Calculated properties

Au6Zn (No. 166) / r2SCAN (remark: elastically unstable) / elastic constant (C11): 161 GPa / elastic constant (C12): 144 GPa / elastic constant (C13): 121 GPa / elastic constant (C33): 200 GPa / elastic constant (C44): -4.4 GPa / elastic constant (C14): 8.1 GPa
Zn2Fe3VO8 (C2/m) / r²SCAN+U / highest phonon frequency: 666 cm-1 / mean phonon frequency: 352 cm-1 / Debye temperature of the mean phonon frequency: 675 K / widest phonon gap: 0 cm-1 / zero point energy: 65.4 meV/atom / isochoric specific heat at 298 K: 0.567 J/(g K)
Rb3UPu3S8 (No. 166) / r²SCAN+rVV10 / nearest neighbours (U–S): 2.73 Å / nearest neighbours (Pu–S): 2.80 Å / nearest neighbours (Rb–S): 3.34 Å
Ge8Te7Se (No. 160), neutral Te vacancy defect, 9b site (0.17, 0.83, 0.6), under Te-rich conditions / r²SCAN+rVV10 / formation energy: 1.9 eV
C8H7EuO9S (No. 2) / r²SCAN+rVV10 / electrons per atom (filled shells, Eu 5d): 1.1 / band centre from the valence band top (filled shells, Eu 5d): -3.90 eV / electrons per atom (filled shells, Eu 4f): 6.2 / band centre from the valence band top (filled shells, Eu 4f): -0.76 eV / electrons per atom (filled shells, H 1s): 0.5 / band centre from the valence band top (filled shells, H 1s): -5.86 eV
CuSbS2 (No. 62) / r²SCAN+rVV10 / energy above hull: 99 meV/atom / cohesive energy: 3.50 eV/atom / density: 4.66 g/cm³ / formation energy with spin-orbit coupling: -0.225 eV/atom [measured: density 5.011 g/cm³ (chalcostibite, calculated from X-ray cell), formation enthalpy -126.9 kJ/mol (powder, 298 K, EMF with a Cu+ solid electrolyte)]
ZrCoP (No. 62) / r2SCAN / calculated band gap: 0.0 eV
Ca2SbF (Pmmn) / HSE06 / calculated least direct gap: 1.57 eV
SrAgZnGa2 (No. 119) / r2SCAN / states at the Fermi level per eV per atom of its element (Sr 4d): 0.55 / states at the Fermi level per eV per atom of its element (Ag 4d): 0.081 / states at the Fermi level per eV per atom of its element (Zn 3d): 0.014 / states at the Fermi level per eV per atom of its element (Ga 4s): 0.049 / states at the Fermi level per eV per atom of its element (Ga 4p): 0.61
LiFe6Ge6 (No. 71) / r2SCAN / net magnetic moment: 0.0 μB per atom
PbCu2(SeO3)2Br2 (No. 63) / r2SCAN / distance to the next valence band of its spin: 0.00 eV
La2CuGaSe5 (No. 36) / r²SCAN+rVV10 / elastic constant (C44): 25.1 GPa / elastic constant (C55): 34.3 GPa / elastic constant (C66): 35.0 GPa
Sc4GeTe3 (P63/mmc) / r2SCAN / density: 5.37 g/cm³ / cohesive energy: 4.63 eV/atom / states at Fermi level: 0.419 per eV per atom
KAgPdF6 (P312) / r²SCAN + SOC / valence spin splitting: 40 meV / conduction spin splitting: 17 meV
YMg4Zr3 (No. 229), (211) face / r2SCAN / work function: 3.6 eV
cubic KNbO3, uniaxial [001] strain of +3% / DD-PBE0 / onset of strong absorption (10 per μm): 3.465 eV / reflectance at 589 nm: 17.18 % / refractive index at 589 nm: 2.416 / extinction coefficient at 589 nm: 0.000 / refractive index at 193 nm: 1.311 / extinction coefficient at 193 nm: 1.729 [measured: unstrained KNbO3 (Amm2): refractive index 2.33 (at 633 nm)]